DFT results

spinel CuZr2S4 by r2SCAN → vibrational contribution to the entropy at 50 K 17.5 J/(mol K), vibrational contribution to the entropy at 100 K 60.9 J/(mol K), vibrational contribution to the entropy at 200 K 142.8 J/(mol K), vibrational contribution to the entropy at 298 K 203.0 J/(mol K), vibrational contribution to the entropy at 600 K 318.5 J/(mol K), vibrational contribution to the entropy at 1000 K 406.0 J/(mol K)
Y2MnF8 [C2/m] by r²SCAN+U → vibrational contribution to the entropy at 50 K 15 J/(mol K), vibrational contribution to the entropy at 100 K 62 J/(mol K), vibrational contribution to the entropy at 200 K 170 J/(mol K), vibrational contribution to the entropy at 298 K 257 J/(mol K), vibrational contribution to the entropy at 600 K 434 J/(mol K), vibrational contribution to the entropy at 1000 K 571 J/(mol K)
orthorhombic Ba2SrO3 [No. 70] by r2SCAN → vibrational contribution to the entropy at 50 K 22.2 J/(mol K), vibrational contribution to the entropy at 100 K 69.0 J/(mol K), vibrational contribution to the entropy at 200 K 146.4 J/(mol K), vibrational contribution to the entropy at 298 K 199.8 J/(mol K), vibrational contribution to the entropy at 600 K 300.6 J/(mol K), vibrational contribution to the entropy at 1000 K 376.2 J/(mol K)
Zn(NO3)2 [Pa-3] by r2SCAN → vibrational contribution to the entropy at 50 K 16.2 J/(mol K), vibrational contribution to the entropy at 100 K 54.0 J/(mol K), vibrational contribution to the entropy at 200 K 120.6 J/(mol K), vibrational contribution to the entropy at 298 K 171.9 J/(mol K), vibrational contribution to the entropy at 600 K 284.4 J/(mol K), vibrational contribution to the entropy at 1000 K 384.3 J/(mol K)
cubic TiFeIrAl [No. 216] by r2SCAN → vibrational contribution to the entropy at 50 K 4.0 J/(mol K), vibrational contribution to the entropy at 100 K 20.4 J/(mol K), vibrational contribution to the entropy at 200 K 61.6 J/(mol K), vibrational contribution to the entropy at 298 K 94.4 J/(mol K), vibrational contribution to the entropy at 600 K 159.2 J/(mol K), vibrational contribution to the entropy at 1000 K 209.2 J/(mol K)
cubic Sc3Ni20B6 [No. 225] by r2SCAN → vibrational contribution to the entropy at 50 K 26 J/(mol K), vibrational contribution to the entropy at 100 K 151 J/(mol K), vibrational contribution to the entropy at 200 K 441 J/(mol K), vibrational contribution to the entropy at 298 K 670 J/(mol K), vibrational contribution to the entropy at 600 K 1131 J/(mol K), vibrational contribution to the entropy at 1000 K 1494 J/(mol K)
SrCa2N2 [P-3m1] by r2SCAN → vibrational contribution to the entropy at 50 K 14.0 J/(mol K), vibrational contribution to the entropy at 100 K 42.0 J/(mol K), vibrational contribution to the entropy at 200 K 96.0 J/(mol K), vibrational contribution to the entropy at 298 K 137.0 J/(mol K), vibrational contribution to the entropy at 600 K 218.0 J/(mol K), vibrational contribution to the entropy at 1000 K 280.5 J/(mol K)
orthorhombic NbMnP [No. 62] by r2SCAN → vibrational contribution to the entropy at 50 K 2.7 J/(mol K), vibrational contribution to the entropy at 100 K 16.2 J/(mol K), vibrational contribution to the entropy at 200 K 47.4 J/(mol K), vibrational contribution to the entropy at 298 K 72.0 J/(mol K), vibrational contribution to the entropy at 600 K 120.9 J/(mol K), vibrational contribution to the entropy at 1000 K 158.4 J/(mol K)
B1 zirconium(IV) carbide (ZrC) by r2SCAN → vibrational contribution to the entropy at 50 K 0.8 J/(mol K), vibrational contribution to the entropy at 100 K 6.0 J/(mol K), vibrational contribution to the entropy at 200 K 20.4 J/(mol K), vibrational contribution to the entropy at 298 K 33.8 J/(mol K), vibrational contribution to the entropy at 600 K 63.6 J/(mol K), vibrational contribution to the entropy at 1000 K 87.8 J/(mol K) [experiment: standard entropy 33.3 J/(mol K) (cubic, 298 K)]
monoclinic Ni3PdSi4 [No. 11] by r2SCAN → vibrational contribution to the entropy at 50 K 9.6 J/(mol K), vibrational contribution to the entropy at 100 K 46.4 J/(mol K), vibrational contribution to the entropy at 200 K 130.4 J/(mol K), vibrational contribution to the entropy at 298 K 196.0 J/(mol K), vibrational contribution to the entropy at 600 K 326.4 J/(mol K), vibrational contribution to the entropy at 1000 K 426.4 J/(mol K)
triclinic DyCoSn2 [No. 2] by r2SCAN → vibrational contribution to the entropy at 50 K 24.4 J/(mol K), vibrational contribution to the entropy at 100 K 65.6 J/(mol K), vibrational contribution to the entropy at 200 K 124.4 J/(mol K), vibrational contribution to the entropy at 298 K 162.0 J/(mol K), vibrational contribution to the entropy at 600 K 230.4 J/(mol K), vibrational contribution to the entropy at 1000 K 280.8 J/(mol K)
monoclinic Sr2Ni2ZrS5 [No. 12] by r2SCAN → vibrational contribution to the entropy at 50 K 32 J/(mol K), vibrational contribution to the entropy at 100 K 105 J/(mol K), vibrational contribution to the entropy at 200 K 231 J/(mol K), vibrational contribution to the entropy at 298 K 320 J/(mol K), vibrational contribution to the entropy at 600 K 487 J/(mol K), vibrational contribution to the entropy at 1000 K 613 J/(mol K)
CuPtO2 [Pmna] by r2SCAN → vibrational contribution to the entropy at 50 K 6.8 J/(mol K), vibrational contribution to the entropy at 100 K 24.0 J/(mol K), vibrational contribution to the entropy at 200 K 56.8 J/(mol K), vibrational contribution to the entropy at 298 K 84.0 J/(mol K), vibrational contribution to the entropy at 600 K 144.0 J/(mol K), vibrational contribution to the entropy at 1000 K 192.8 J/(mol K)
triclinic Rb2Zn(H2P2O7)2·2H2O [No. 2] by r2SCAN → vibrational contribution to the entropy at 50 K 65 J/(mol K), vibrational contribution to the entropy at 100 K 174 J/(mol K), vibrational contribution to the entropy at 200 K 360 J/(mol K), vibrational contribution to the entropy at 298 K 512 J/(mol K), vibrational contribution to the entropy at 600 K 868 J/(mol K), vibrational contribution to the entropy at 1000 K 1190 J/(mol K)
orthorhombic Cu2GeSeS2 [No. 44] by r2SCAN → vibrational contribution to the entropy at 50 K 24.0 J/(mol K), vibrational contribution to the entropy at 100 K 69.0 J/(mol K), vibrational contribution to the entropy at 200 K 144.0 J/(mol K), vibrational contribution to the entropy at 298 K 196.8 J/(mol K), vibrational contribution to the entropy at 600 K 296.4 J/(mol K), vibrational contribution to the entropy at 1000 K 372.0 J/(mol K)
rhombohedral Zn4SeS3 [No. 160] by r2SCAN → vibrational contribution to the entropy at 50 K 26.4 J/(mol K), vibrational contribution to the entropy at 100 K 80.8 J/(mol K), vibrational contribution to the entropy at 200 K 177.6 J/(mol K), vibrational contribution to the entropy at 298 K 247.2 J/(mol K), vibrational contribution to the entropy at 600 K 380.0 J/(mol K), vibrational contribution to the entropy at 1000 K 480.8 J/(mol K)
triclinic Ba2NiTe4O10Cl2 [No. 2] by r²SCAN+U → vibrational contribution to the entropy at 50 K 63 J/(mol K), vibrational contribution to the entropy at 100 K 175 J/(mol K), vibrational contribution to the entropy at 200 K 365 J/(mol K), vibrational contribution to the entropy at 298 K 509 J/(mol K), vibrational contribution to the entropy at 600 K 806 J/(mol K), vibrational contribution to the entropy at 1000 K 1037 J/(mol K)
orthorhombic ZnSiN2 [Pna21] by r2SCAN → vibrational contribution to the entropy at 50 K 2.0 J/(mol K), vibrational contribution to the entropy at 100 K 10.4 J/(mol K), vibrational contribution to the entropy at 200 K 32.4 J/(mol K), vibrational contribution to the entropy at 298 K 54.0 J/(mol K), vibrational contribution to the entropy at 600 K 107.2 J/(mol K), vibrational contribution to the entropy at 1000 K 153.6 J/(mol K)
Bi3O4F [P2/c] by r2SCAN → vibrational contribution to the entropy at 50 K 38.4 J/(mol K), vibrational contribution to the entropy at 100 K 94.4 J/(mol K), vibrational contribution to the entropy at 200 K 181.6 J/(mol K), vibrational contribution to the entropy at 298 K 245.6 J/(mol K), vibrational contribution to the entropy at 600 K 373.6 J/(mol K), vibrational contribution to the entropy at 1000 K 472.8 J/(mol K)
tetragonal ZrVSi [No. 129] by r2SCAN → vibrational contribution to the entropy at 50 K 2.7 J/(mol K), vibrational contribution to the entropy at 100 K 15.3 J/(mol K), vibrational contribution to the entropy at 200 K 45.9 J/(mol K), vibrational contribution to the entropy at 298 K 70.5 J/(mol K), vibrational contribution to the entropy at 600 K 119.1 J/(mol K), vibrational contribution to the entropy at 1000 K 156.6 J/(mol K)
rhombohedral BiScF6 [No. 148] by r2SCAN → vibrational contribution to the entropy at 50 K 42.4 J/(mol K), vibrational contribution to the entropy at 100 K 97.6 J/(mol K), vibrational contribution to the entropy at 200 K 188.0 J/(mol K), vibrational contribution to the entropy at 298 K 254.4 J/(mol K), vibrational contribution to the entropy at 600 K 384.8 J/(mol K), vibrational contribution to the entropy at 1000 K 484.0 J/(mol K)
monoclinic tricalcium disilicate (Ca3Si2O7) [No. 14] by r2SCAN → vibrational contribution to the entropy at 50 K 10 J/(mol K), vibrational contribution to the entropy at 100 K 47 J/(mol K), vibrational contribution to the entropy at 200 K 134 J/(mol K), vibrational contribution to the entropy at 298 K 210 J/(mol K), vibrational contribution to the entropy at 600 K 379 J/(mol K), vibrational contribution to the entropy at 1000 K 522 J/(mol K) [experiment: standard entropy 50.38 cal/(mol K) (rankinite, 298 K)]
monoclinic Au2InGaO6 [No. 15] by r2SCAN → vibrational contribution to the entropy at 50 K 19 J/(mol K), vibrational contribution to the entropy at 100 K 62 J/(mol K), vibrational contribution to the entropy at 200 K 147 J/(mol K), vibrational contribution to the entropy at 298 K 216 J/(mol K), vibrational contribution to the entropy at 600 K 366 J/(mol K), vibrational contribution to the entropy at 1000 K 487 J/(mol K)
tetragonal Sn4S5 [No. 87] by r²SCAN+rVV10 → vibrational contribution to the entropy at 50 K 51.3 J/(mol K), vibrational contribution to the entropy at 100 K 142.2 J/(mol K), vibrational contribution to the entropy at 200 K 273.6 J/(mol K), vibrational contribution to the entropy at 298 K 358.2 J/(mol K), vibrational contribution to the entropy at 600 K 512.1 J/(mol K), vibrational contribution to the entropy at 1000 K 626.4 J/(mol K)
monoclinic calcium pyroniobate (Ca2Nb2O7) [No. 12] by r2SCAN → vibrational contribution to the entropy at 50 K 16 J/(mol K), vibrational contribution to the entropy at 100 K 58 J/(mol K), vibrational contribution to the entropy at 200 K 151 J/(mol K), vibrational contribution to the entropy at 298 K 227 J/(mol K), vibrational contribution to the entropy at 600 K 390 J/(mol K), vibrational contribution to the entropy at 1000 K 524 J/(mol K) [experiment: Ca2Nb2O7 (P21): standard entropy 212.4 J/(mol K) (298.15 K, relaxation calorimetry)]
orthorhombic lithium orthoplumbate (Li4PbO4) [No. 63] by r2SCAN → vibrational contribution to the entropy at 50 K 10.8 J/(mol K), vibrational contribution to the entropy at 100 K 34.2 J/(mol K), vibrational contribution to the entropy at 200 K 93.6 J/(mol K), vibrational contribution to the entropy at 298 K 152.1 J/(mol K), vibrational contribution to the entropy at 600 K 284.4 J/(mol K), vibrational contribution to the entropy at 1000 K 393.3 J/(mol K)
cubic Er4Rh7Sb6 [No. 229] by r2SCAN → vibrational contribution to the entropy at 50 K 83 J/(mol K), vibrational contribution to the entropy at 100 K 253 J/(mol K), vibrational contribution to the entropy at 200 K 502 J/(mol K), vibrational contribution to the entropy at 298 K 661 J/(mol K), vibrational contribution to the entropy at 600 K 952 J/(mol K), vibrational contribution to the entropy at 1000 K 1168 J/(mol K)
cubic yttrium dodecaboride (YB12) [No. 225] by r2SCAN → vibrational contribution to the entropy at 50 K 1 J/(mol K), vibrational contribution to the entropy at 100 K 13 J/(mol K), vibrational contribution to the entropy at 200 K 56 J/(mol K), vibrational contribution to the entropy at 298 K 109 J/(mol K), vibrational contribution to the entropy at 600 K 264 J/(mol K), vibrational contribution to the entropy at 1000 K 410 J/(mol K)
cubic Cr4GeTe8 [No. 216] by r²SCAN+rVV10 → vibrational contribution to the entropy at 50 K 77 J/(mol K), vibrational contribution to the entropy at 100 K 203 J/(mol K), vibrational contribution to the entropy at 200 K 389 J/(mol K), vibrational contribution to the entropy at 298 K 510 J/(mol K), vibrational contribution to the entropy at 600 K 732 J/(mol K), vibrational contribution to the entropy at 1000 K 896 J/(mol K)
hexagonal magnesium monosulfide (MgS) [No. 186] by r2SCAN → vibrational contribution to the entropy at 50 K 3.8 J/(mol K), vibrational contribution to the entropy at 100 K 13.4 J/(mol K), vibrational contribution to the entropy at 200 K 34.0 J/(mol K), vibrational contribution to the entropy at 298 K 50.4 J/(mol K), vibrational contribution to the entropy at 600 K 82.8 J/(mol K), vibrational contribution to the entropy at 1000 K 107.8 J/(mol K) [experiment: MgS (Fm-3m): standard entropy 50.4 J/(mol K) (298 K)]
AgAlTe2 [I-42d] by r²SCAN+rVV10 → vibrational contribution to the entropy at 50 K 34.4 J/(mol K), vibrational contribution to the entropy at 100 K 74.0 J/(mol K), vibrational contribution to the entropy at 200 K 129.6 J/(mol K), vibrational contribution to the entropy at 298 K 166.4 J/(mol K), vibrational contribution to the entropy at 600 K 234.0 J/(mol K), vibrational contribution to the entropy at 1000 K 284.4 J/(mol K)
orthorhombic Ba4GaSbO8 [No. 65] by r2SCAN → vibrational contribution to the entropy at 50 K 32 J/(mol K), vibrational contribution to the entropy at 100 K 108 J/(mol K), vibrational contribution to the entropy at 200 K 248 J/(mol K), vibrational contribution to the entropy at 298 K 357 J/(mol K), vibrational contribution to the entropy at 600 K 580 J/(mol K), vibrational contribution to the entropy at 1000 K 752 J/(mol K)